The electron affinity of osmium is 104 kJ/mol.

The electron affinity of the calcium atom is 2.4 kJ/mol.